Task: estimate the r²SCAN result for ZrMo2O8 in C2/c (-1% uniaxial strain along [100]).
Answer: lowest optical phonon at the zone centre (negative if imaginary) 66.75 cm⁻¹, mean electronic relative permittivity 4.535 and long-wavelength refractive index (mean over directions) 2.130

Q: What does PET-OMat-S (machine-learned potential) give for Ti$_{4}$CoSn in P4/mcc?
A: The lowest optical phonon at the zone centre (negative if imaginary) is 66.88 cm⁻¹.

Task: estimate the MACE-MPA-0 (machine-learned potential) result for Pb$_{4}$TaNbO$_{9}$ in P3c1.
Answer: lowest optical phonon at the zone centre (negative if imaginary) -52.73 cm⁻¹

As measured, unstrained HfSiO4 (I41/amd) has a thermal conductivity of 11 W/(m K) (polycrystal, 295 K) and a thermal conductivity of 13.3 W/(m K) (polycrystal, 97.6% dense, 303 K, laser flash and hot disk).
Task: estimate the r²SCAN result for hafnium silicate (HfSiO$_{4}$) in I4$_{1}$/amd (+3% isotropic strain within the (001) plane).
Answer: lowest optical phonon at the zone centre (negative if imaginary) 154.2 cm⁻¹, mean lattice thermal conductivity at 300 K 14.42 W/(m K), lattice thermal conductivity across the c axis at 300 K 12.52 W/(m K), lattice thermal conductivity along the c axis at 300 K 18.21 W/(m K) and mean lattice thermal conductivity at 300 K with a single isotope of each element 14.51 W/(m K)

Task: estimate the PBEsol result for CuTl$_{3}$As$_{2}$Se$_{2}$ in P-4m2.
Answer: lowest optical phonon at the zone centre (negative if imaginary) 22.58 cm⁻¹, mean lattice thermal conductivity at 300 K 3.275 W/(m K), lattice thermal conductivity across the c axis at 300 K 3.590 W/(m K) and mean lattice thermal conductivity at 300 K with a single isotope of each element 3.283 W/(m K)

Task: estimate the PBEsol result for beta-copper(I) tetraiodomercurate(II) (under uniaxial strain of +1.5% in the [001] direction).
Answer: lowest optical phonon at the zone centre (negative if imaginary) 38.40 cm⁻¹

Task: estimate the LDA result for In$_{2}$Ga$_{2}$PAs$_{3}$ in R3m.
Answer: lowest optical phonon at the zone centre (negative if imaginary) 38.24 cm⁻¹

Task: estimate the PET-OMat-S (machine-learned potential) result for CuBi$_{2}$ReO$_{6}$ in C2/m.
Answer: lowest optical phonon at the zone centre (negative if imaginary) 66.76 cm⁻¹

Task: estimate the HSE06 result for InGaAsP in P-4m2.
Answer: lowest optical phonon at the zone centre (negative if imaginary) 54.46 cm⁻¹

Task: estimate the MACE-MPA-0 (machine-learned potential) result for MgTlO$_{6}$I in P312.
Answer: lowest optical phonon at the zone centre (negative if imaginary) 100.3 cm⁻¹

Task: estimate the PBEsol result for Zr$_{3}$AlTe in Cmcm.
Answer: lowest optical phonon at the zone centre (negative if imaginary) 24.73 cm⁻¹

Q: What does r²SCAN give for BiSbIn2O6 in Pmn21 (+1% uniaxial strain along [001])?
A: The lowest optical phonon at the zone centre (negative if imaginary) is 74.81 cm⁻¹, the mean electronic relative permittivity is 5.546 and the long-wavelength refractive index (mean over directions) is 2.355.

Q: What does HSE06 give for TiVZn$_{4}$ in P4/mmm?
A: The lowest optical phonon at the zone centre (negative if imaginary) is 97.25 cm⁻¹.

Q: What does r²SCAN give for GaAs in P42/mnm?
A: The lowest optical phonon at the zone centre (negative if imaginary) is 20.18 cm⁻¹.

Q: What does PBEsol give for Ba$_{2}$SrMn$_{2}$O$_{8}$ in R-3m (-0.75% isotropic strain within the (0001) plane)?
A: The lowest optical phonon at the zone centre (negative if imaginary) is -61.15 cm⁻¹.

Task: estimate the PET-OMAD-S (machine-learned potential) result for 4H-silver in P6$_{3}$/mmc (+2% (0001) biaxial strain, out-of-plane dimension fixed).
Answer: lowest optical phonon at the zone centre (negative if imaginary) 59.46 cm⁻¹

Q: What does PBEsol give for MgHg$_{2}$Zn$_{2}$S$_{5}$ in I-4m2?
A: The lowest optical phonon at the zone centre (negative if imaginary) is 20.67 cm⁻¹.

Q: What does PBEsol give for ScHf$_{3}$Zr$_{2}$ in P-62m?
A: The lowest optical phonon at the zone centre (negative if imaginary) is 94.93 cm⁻¹, the resistivity from phonons at 300 K (in the basal plane) is 36.73 μΩ cm, the resistivity from phonons at 300 K (along c) is 46.37 μΩ cm, the electron-phonon coupling constant λ is 0.347 and the electrons' mean free path at 300 K is 5.559 nm.

Q: What does PET-OMat-S (machine-learned potential) give for Cr$_{7}$Ge in Pm-3 (+0.5% isotropic strain within the (001) plane)?
A: The lowest optical phonon at the zone centre (negative if imaginary) is 149.3 cm⁻¹.

Task: estimate the SevenNet-0 (machine-learned potential) result for Cd$_{4}$Hg$_{2}$Se$_{2}$TeS$_{3}$ in C2.
Answer: lowest optical phonon at the zone centre (negative if imaginary) 14.50 cm⁻¹

Q: What does r²SCAN give for WRu$_{3}$Al$_{2}$ in P4/mmm (-1% isotropic strain within the (100) plane)?
A: The lowest optical phonon at the zone centre (negative if imaginary) is 110.2 cm⁻¹.

Q: What does PBEsol give for BeNaAgSiSe4 in I-4 (-1.6% uniaxial strain along [110])?
A: The lowest optical phonon at the zone centre (negative if imaginary) is 35.20 cm⁻¹, the mean electronic relative permittivity is 6.922 and the long-wavelength refractive index (mean over directions) is 2.631.

Q: What does PBEsol give for PdInSn in P6$_{3}$mc?
A: The lowest optical phonon at the zone centre (negative if imaginary) is 52.44 cm⁻¹, the resistivity from phonons at 300 K (in the basal plane) is 11.99 μΩ cm, the resistivity from phonons at 300 K (along c) is 20.04 μΩ cm, the electron-phonon coupling constant λ is 0.490 and the electrons' mean free path at 300 K is 8.749 nm.

Q: What does MACE-MPA-0 (machine-learned potential) give for K2SnH6 in Fm-3m?
A: The lowest optical phonon at the zone centre (negative if imaginary) is 79.54 cm⁻¹.

Task: estimate the r²SCAN result for Cd3As2O8 in P-1.
Answer: lowest optical phonon at the zone centre (negative if imaginary) -36.34 cm⁻¹

Q: What does r²SCAN give for Fe$_{5}$Ga in Cmmm (-0.8% isotropic strain within the (001) plane)?
A: The lowest optical phonon at the zone centre (negative if imaginary) is 114.2 cm⁻¹.

Task: estimate the PET-OMat-S (machine-learned potential) result for CdHg$_{2}$S$_{3}$ in Cc.
Answer: lowest optical phonon at the zone centre (negative if imaginary) 26.27 cm⁻¹

Task: estimate the PBEsol result for ZrPtAl in P6$_{3}$/mmc.
Answer: lowest optical phonon at the zone centre (negative if imaginary) 57.99 cm⁻¹

Q: What does HSE06 give for Heusler ZrPd2Al in Fm-3m (+2% biaxial strain in the (001) plane)?
A: The lowest optical phonon at the zone centre (negative if imaginary) is 36.52 cm⁻¹.

Task: estimate the PBEsol result for MnFeS$_{3}$ in P2$_{1}$/m.
Answer: lowest optical phonon at the zone centre (negative if imaginary) 121.3 cm⁻¹

Q: What does MACE-MPA-0 (machine-learned potential) give for MgZr$_{3}$As in Pm-3m?
A: The lowest optical phonon at the zone centre (negative if imaginary) is -84.28 cm⁻¹.

Q: What does rVV10 give for Ni5SbTe2 in I4/mmm (at 2 GPa)?
A: The lowest optical phonon at the zone centre (negative if imaginary) is 66.45 cm⁻¹.